According to r2SCAN+rVV10, triclinic Ca(H2PO4)2·H2O (P-1) has a mh* (12° from a*) of 4.6 m₀, a hole effective mass along a direction 28° from [01−1] of 15 m₀ and a hole effective mass along a direction 13° from [011] of 22 m₀.
At the r2SCAN+rVV10 level, monoclinic AgUBr5 (C2/c) shows a mh* (3° from c) of 2.5 m₀, a b-axis hole effective mass of 14 m₀ and a mh* (3° from a*) of 33 m₀.
According to r2SCAN meta-GGA, monoclinic Li2ZrSe3 (C2/m) has a b-axis hole effective mass of 0.58 m₀, a hole effective mass along a of 0.59 m₀ and a mh* (⊥ ab plane) of 1.2 m₀.
At the r2SCAN+rVV10 level, rhombohedral Na2CdSnBr6 (R3) shows an effective hole mass parallel to the ab plane of 2.2 m₀ and a hole effective mass along c of 1.4 m₀.
At the r2SCAN meta-GGA level, monoclinic ordered CaHf0.5Zr0.5O3 (P21/c) shows a mh* (⊥ ab plane) of 0.86 m₀, a hole effective mass along a of 4.0 m₀ and a b-axis hole effective mass of 4.9 m₀.
According to r2SCAN+U, triclinic MgCrP2O7 (P-1) has a hole effective mass along a direction 6° from [01−1] of 17 m₀ and a hole eff. mass (13° from a) of 33 m₀.
According to r2SCAN+rVV10, triclinic C7H10AgClN2O4 (P-1) has a b-axis hole effective mass of 5.2 m₀ and a mh* (8° from c) of 14 m₀.
According to r2SCAN+rVV10, rhombohedral SiI3 (R-3) has an effective hole mass parallel to the ab plane of 2.0 m₀ and a hole effective mass along c of 2.0 m₀.
According to r2SCAN meta-GGA, Rb2NiPu3O12 (R-3m) has an effective hole mass parallel to the ab plane of 1.9 m₀ and a hole effective mass along c of 3.9 m₀.
At the r2SCAN meta-GGA level, monoclinic Tl2RuW3O12 (C2/m) shows a hole effective mass at 15° from the c* axis of 5.5 m₀, a b-axis hole effective mass of 9.3 m₀ and a hole eff. mass (15° from a) of 13 m₀.
Experiment gives Bi2O2Se (I4/mmm) a hole mass of 2.41 m_e (single crystal, longitudinal, ARPES). At the r2SCAN meta-GGA level, Bi2O2Se (I4/mmm) shows an effective hole mass parallel to the ab plane of 0.43 m₀ and a hole effective mass along c of 31 m₀.
According to r2SCAN meta-GGA, Pb7Cl2F12 (P-6) has an effective hole mass parallel to the ab plane of 13 m₀ and a hole effective mass along c of 2.4 m₀.